GaNb4Te4Se4 (F-43m)
functional: r2SCAN+rVV10
energy separation between the spin-up and spin-down valence band maxima: 0.17 eV
CBM offset between the two spin channels: 0.06 eV

SnSb<sub>3</sub> (No. 166)
functional: SevenNet-l3i5 (machine-learned potential)
E<sub>f</sub>: 0.0 eV atom⁻¹

Au<sub>5</sub>In<sub>2</sub>Al (No. 8)
functional: DFT (r2SCAN)
CIELAB lightness: 89
CIELAB a*: -1
b*: 4
CIE 1976 a,b chroma: 4

AlMoSbO<sub>6</sub> (No. 163)
functional: DFT (r2SCAN)
Al 3p orbital occupancy per atom: 0.6
band center ε_3p − E<sub>VBM</sub> of occupied Al states: -5.88 eV
Mo 4d orbital occupancy per atom: 3.8
band center ε_4d − E<sub>VBM</sub> of occupied Mo states: -3.53 eV
Sb 5s orbital occupancy per atom: 0.7
band center ε_5s − E<sub>VBM</sub> of occupied Sb states: -9.82 eV

In<sub>5</sub>As<sub>3</sub>P<sub>2</sub> (No. 5)
functional: hybrid DFT (HSE06)
calculated min. direct gap: 0.73 eV
calculated band-gap energy (incl. SOC): 0.65 eV
experiment: In5As3P2 (alloy, F-43m): band gap = 0.79 eV (film, 77 K, photoluminescence)

Li2PuGeSe4 (P2/m)
functional: DFT (r2SCAN)
valence-band separation E<sub>v1</sub> − E<sub>v2</sub> within the VBM spin channel: 0.00 eV

Li<sub>2</sub>W<sub>2</sub>O<sub>7</sub> (No. 2), niobium-on-tungsten substitution, Wyckoff position 2i (0.19, 0.95, 0.84)
functional: DD-RSH-CAM
ε(+/2+) − E<sub>v</sub>: 2.10 eV
E<sub>c</sub> − ε(+/2+): 4.78 eV
ε(0/+) − E<sub>v</sub>: 2.65 eV
E<sub>c</sub> − ε(0/+): 4.23 eV
ε(-/0) − E<sub>v</sub>: 2.76 eV
E<sub>c</sub> − ε(-/0): 4.12 eV

tetragonal InGaSb<sub>2</sub>(001) [zincblende (100)]/cubic BaSnO<sub>3</sub>(100)
functional: r2SCAN+rVV10 with HSE06 band edges
ΔE<sub>v</sub> (film relative to the substrate): 3.13 eV
ΔE<sub>c</sub> (film relative to the substrate): 0.656 eV